Simulation summary

Formula	Symmetry	System	experiment	Theory	Remark	Highest-frequency Γ mode without LO–TO splitting [cm⁻¹]
dibismuth triselenide	R-3c	using the Bi2S3 cell parameters	unstrained Bi2Se3 (rhombohedral alpha, R-3m): highest zone-centre phonon = 172 cm⁻¹ (single crystal, Raman spectroscopy)	r2SCAN+D4	without LO-TO splitting	212